DFT results

SrSO4 [P2_1/c] (at 300 kelvin) was studied in r2SCAN, where its frequency at 50% cumulative lattice thermal conductivity equals 55 1/cm and its frequency at 90% cumulative lattice thermal conductivity equals 157 1/cm.

C7H9NO6S [P-1] (at 1 GPa) was studied in rVV10, where its volume per atom equals 9.0 Å3/atom. In the lab, C7H9NO6S (P-1) at ambient pressure shows a volume of 9.66 Å³/atom (293 K, diffraction).